Computed values

Calculations on CsCd4As2I3 (P42/mmc) with r²SCAN+rVV10 yield an enthalpy of formation of -0.6 eV per atom.
With PBEsol, we obtain for Br adsorbed on the Si-terminated 3C-SiC(111) surface strained by −1.03% (remark: counted from the hydrogen-terminated face) a surface stress increment of -10.3 N/m.
Calculations on WSe2–WS2 mixed crystal with 30% WS2 and Ta impurities at a density of 10^19.7 cm⁻³ (growth conditions: 950 °C, anion share 0.7) with VASP (PBEsol with hybrid band edges) yield a log10 of the hole concentration in cm⁻³ of 18.62 and a chemical potential excess over saturation of -0.597 eV.
With PBE, we obtain for ordered Ge2.5Si0.5N4 (R-3m) ((11-20) plane strained biaxially by +1.5%) an elastic strain energy of 7.004 meV per atom and a mean in-plane stress σ_∥ (positive = tensile) of 7.907 GPa.
With PBEsol+D3(BJ), we obtain for ordered Al0.5Ga0.5P (P-4m2) a ΔH_mix relative to GaP (F-43m) and AlP (F-43m) of 3.801 meV per atom.
With a learned potential, on a structure that the potential relaxed and DFT didn't, we obtain for BaF6Pb (Cmme) a volume after relaxation with a machine-learning interatomic potential instead of DFT of 14.95 Å³/atom, a MLIP formation energy (MLIP-relaxed structure, no DFT relaxation) of -2.832 eV per atom and a machine-learned force field energy above the hull of competing phases (MLFF-optimised geometry, not optimised by DFT) of 33 meV per atom. In experiments on BaF6Pb (R-3m), the volume is 15.08 Å³/atom (diffraction).
With PBE, we obtain for MgNd2Te4 (Fd-3m) (remark: 4f levels left out) a calculated smallest direct gap of 0.47 eV.
Calculations on BaMn2N2 (I4/mmm) (transition: Néel) with r²SCAN fit to orders, Monte Carlo yield an antiferromagnetic ordering temperature T_N by total-energy mapping of 1097 K.
Calculations on Li8O6Te (R-3) with r²SCAN yield a density ρ of 3.34 g/cm3, an energy above the convex hull of competing phases of 134 meV per atom and a cohesive energy of the solid of 3.92 eV per atom.
Calculations on Co2FeGa (Fm-3m) (transition: Curie) with PBE yield an energy cost of spin disorder of 158 meV per spin, a local magnetic moment size in the magnetically disordered state relative to the ordered state of 76 % and a P(spin-disordered) − P(spin-ordered) of -0.5 GPa.
With r²SCAN, we obtain for chalcopyrite ZnSnAs2 (I-42d) a volume per atom of 25 Å³/atom. When it is measured, the volume is 25.04 Å³/atom (diffraction).
Calculations on wurtzite TeZn with PBEsol yield a Voigt–Reuss–Hill shear modulus of 23.71 GPa, a modulus of elasticity (Hill average) of 61.46 GPa, a ΔE relative to the ZB phase of 6.34 meV per atom, a ν_H of 0.296 and a v_L (polycrystal) of 3.778 km/s. As measured, TeZn (F-43m) has a shear modulus of 23.4 GPa, a Young's modulus of 61.1 GPa, a Poisson's ratio of 0.31 and a longitudinal speed of sound of 3.8 km/s (298 K).
Calculations on MoRu (R-3m) (keeping the RuRh lattice) with PBEsol yield a lowest q = 0 optical phonon frequency ν_opt (minus sign if imaginary) of 132.1 cm-1, a phonon-limited in-plane resistivity ρ_ab at 300 K of 9.480 μΩ cm, a c-axis electron-phonon resistivity at 300 K of 13.94 μΩ cm, a dimensionless electron–phonon coupling λ_el-ph of 0.913 and a mean free path of electrons at 300 K of 5.275 nm.
With r²SCAN, we obtain for B4Co9Ge2U3 (P6/mmm) a volume per atom of 12 Å³/atom.
With HSE06, we obtain for Rb(AsF3)(BF4) (P213) a calculated band gap of 8.1 eV.
Calculations on B2C (P4/mbm) with DD-RSH-CAM yield a calculated band gap of 3.5 eV.
Calculations on CdO4S (Cmcm) with r²SCAN yield an enthalpy of formation of -1.5 eV per atom. Experimentally, CdO4S (orthorhombic, Pmn21) has a formation enthalpy of -933 kJ/mol (298 K).
With r²SCAN, we obtain for Al2B4V5 (Immm) a bulk modulus B of 192 GPa.
Calculations on Al2Si2Sr3 (Immm) with phonons alone in PBEsol, at 300 K yield an electron MFP at 300 K of 8.8 nm.
Calculations on Rb6V11O28 (Cm) with r²SCAN+U (remark: the magnetic order is undecided) yield a maximum magnetic moment on an individual atom of 1.39 μ_B and a magnetization of 0.08 T.
With HSE06, we obtain for BeGa2O4 (Fd-3m) a calculated band gap of 5.9 eV.
With PBEsol, we obtain for BiCrO5Si (C2/c) a density ρ of 6.60 g/cm3.
With r²SCAN, we obtain for Ca3N2 (R-3c) a density ρ of 2.72 g/cm3, an energy above the convex hull of competing phases of 17 meV per atom and a cohesive energy of the solid of 4.10 eV per atom. Experimentally, Ca3N2 (β) has a density of 2.64 g/cm³ (X-ray).
With r²SCAN, we obtain for CsF6LiZr (P312) a density ρ of 3.41 g/cm3 and a cohesive energy of the solid of 5.13 eV per atom.
With HSE06, we obtain for chalcopyrite CuGaSe2 a calculated band gap of 1.1 eV. Experimentally, it has a band gap of 1.7 eV (chalcopyrite).
Calculations on PdBr2F (Immm) with r²SCAN+rVV10 yield an energy above the convex hull of competing phases of 5 meV per atom.
Calculations on ordered LiI0.5Cl0.5 (P4/mmm) with r²SCAN (remark: doubtful: the cell and its end members may not have kept one structure) yield a ΔH_mix relative to LiCl (Fm-3m) and LiI (Fm-3m) of 85.77 meV per atom.
With PET-MAD-S 1.6 (machine-learned potential), we obtain for CaMg2As2 (P-3m1) (-0.75% biaxial strain in the (0001) plane) an isotropic average of the lattice thermal conductivity tensor at 300 K of 7.112 W/m·K, a basal-plane (⊥ c) lattice thermal conductivity at T = 300 K of 7.790 W/m·K, a κ_L,c(300 K) of 5.755 W/m·K and an orientation-averaged phonon thermal conductivity at 300 K for isotopically pure material of 7.208 W/m·K.
Calculations on Be2GeO4 (I-42d) with r²SCAN yield a volume per atom of 9 Å³/atom.
Calculations on La3MgN (Pm-3m) with r²SCAN yield a bulk modulus B of 58 GPa.
Calculations on ordered AlP0.5As0.5 (P-4m2) with PBE yield a CBM effective mass of 0.30 mₑ.
With PBE, we obtain for BiVO4 (Ama2) a calculated smallest direct gap of 2.22 eV.